DFT results

When Zr2Ni2Cu [C2/c] is calculated with PET-OMat-S (machine-learned potential), the volume is 15.5 Å³ per atom.
When MgAu₂Ga [Fm-3m] (+1.6% biaxial strain parallel to (001)) is calculated with PET-MAD-S 1.6 (machine-learned potential), the volume is 17.0 Å³ per atom. In experiments on unstrained MgAu2Ga (P63/mmc), the volume is 17.91 Å³/atom (297 K, diffraction).